r²SCAN+U predicts that Br₄Cs₂I₂Pu (C2/m, No. 12) has an EFG Vzz (Cs) of 0.97 ×10²¹ V/m², a Cs-site field-gradient asymmetry parameter of 0.40, a magnitude of the Cs quadrupole coupling constant of 0.080 MHz, a max. NQR freq. (Cs) of 0.017 MHz, an EFG Vzz (I) of 18.1 ×10²¹ V/m² and an I-site field-gradient asymmetry parameter of 0.09.

DFT-r2SCAN predicts that hole self-trapping in HfNa₂O₇Si₂ (P-1, No. 2) has a trapping energy E_trap of 1.02 eV, an energy level above the valence band maximum of 2.69 eV, a structural distortion energy ΔE_dist of 1.67 eV and a barrier height for site-to-site hopping of 0.51 eV.

r²SCAN+rVV10 gives Cs₃STe₃V (Pnma, No. 62) a V/N of 41.5 Å³/atom.

DFT-r2SCAN predicts that C₂HN₃ (Cmc2₁, No. 36) (T = 300 K) has a lattice thermal conductivity κL of an individual 100 nm crystallite along the b axis of 48 W/mK.

r²SCAN+rVV10 predicts that Ag₅Te₄Y (C2/c, No. 15) has a magnetic moment of 0.00 μ_B/atom.

DFT-PBEsol gives MoSi₂Ti (Pmm2, No. 25) a heat of formation of -0.47 eV/atom.

DFT-HSE06 predicts that BiTi4S8 (F-43m) has a theoretical lowest direct bandgap of 0.95 eV.

PET-OMat-S (machine-learned potential) predicts that Pt₈W (I4/mmm, No. 139) has a softest optical mode frequency at q = 0 (negative if unstable) of 85.71 cm-1.

DFT-r2SCAN gives AgIn₂Ir₂Mg₅ (P4/mbm, No. 127) an EFG Vzz (Ag) of -4.33 ×10²¹ V/m², an Ag-site field-gradient asymmetry parameter of 0.00, an EFG Vzz (In) of -21.3 ×10²¹ V/m², an In-site field-gradient asymmetry parameter of 0.28, a magnitude of the In quadrupole coupling constant of 398 MHz and a max. NQR freq. (In) of 65.9 MHz.

DFT-r2SCAN predicts that AgRuTi₄ (P4/mmm, No. 123) has a K0 of 141 GPa.

AM05 gives Bi₂Cl₃Cs₃I₆ (P-3m1, No. 164) a unit-cell parameter a of 8.334 angstrom and a c of 10.258 angstrom. When Bi2Cl3Cs3I6 (P-3m1) is measured, a = 8.244, c = 10.034 Å (trigonal layered <111> halide perovskite, 300 K, synchrotron powder XRD refinement).

r²SCAN + spin-orbit coupling predicts that Hg₄S₆Si (Cc, No. 9) has a spin-orbit-induced spin splitting in the valence band of 24 meV, a spin-splitting energy ΔE (CB) of 0.00 meV and a spin-splitting coefficient α for conduction electrons of 0.12 eV Å.

r²SCAN with HSE06 band edges predicts that Te on Si's site in diamond cubic Si (Fd-3m) (in the growth that favours it most) (remark: further charges may be stable) has a defect formation energy at the valence band maximum (q = +2) of 0.82 eV, a defect formation energy at the valence band maximum (q = +1) of 1.47 eV and a defect formation energy at the valence band maximum (q = 0) of 2.45 eV.

DFT-r2SCAN gives Mg₈Pd₂Sn (Imm2, No. 44) an average Mg Bader charge of 1.41 e, an average Pd Bader charge of -4.05 e and an average Sn Bader charge of -3.14 e.

PET-OMat-S (machine-learned potential) gives Cu₂TeY₂ (P-6m2, No. 187) a heat of formation of -0.71 eV/atom.

r²SCAN+rVV10 with HSE06 band edges gives rhombohedral nickel subsulfide (10-11)/anti-bixbyite magnesium phosphide (110), coincidence cell 2 (remark: this method failed a lab check: a barrier's change between two metals on one substrate) a Schottky barrier to the conduction band of 0.807 eV and a Schottky barrier to the valence band of 1.42 eV.

r²SCAN+rVV10 predicts that AlBa₂BiSe₅ (Cmc2₁, No. 36) has a hole eff. mass (a direction) of 0.83 m0, a hole effective mass along the c axis of 1.1 m0 and a mh* along b of 1.9 m0.

HSEsol predicts that Cl₆Cs₂CuIn (I4/mmm, No. 139) has a magnetic moment of 0.00 μ_B/atom.

r²SCAN+rVV10 predicts that RbSe₃Ti (P-1, No. 2) has a heat of formation of -1.27 eV/atom.

r²SCAN+rVV10 predicts that a-Ge–Te–S (40 at.% Ge, 53 at.% Te and 7 at.% S) (remark: a learned potential made the glass) has a density of 5.26 g/cm^3.

r²SCAN+rVV10 predicts that C6H12O (Pc) has a CBM effective mass of 2.30 m0.

r²SCAN with HSE06 band edges gives P on S's site in NdSF (P4/nmm) a photoluminescence linewidth at 300 K for recombination of a valence-band hole with the defect in charge state -1 of 0.42 eV.

r²SCAN+rVV10 predicts that Ba₂S₈Ti₃ (C2/m, No. 12) has a bandgap pressure coefficient αP of -33.6 meV/GPa, a theoretical V(dE_g/dV) of 1.82 eV, a theoretical direct band gap deformation potential ∂Eg,dir/∂ln V of 1.81 eV and an inverse volume compressibility of 54.1 GPa.

r²SCAN+rVV10 with HSE06 band edges predicts that N incorporated on the Se sublattice in ordered ZnTe₀.₇₅Se₀.₂₅ (P-43m, No. 215) (under the most favorable growth conditions for the defect) has a formation energy with the Fermi level at midgap of 1.56 eV.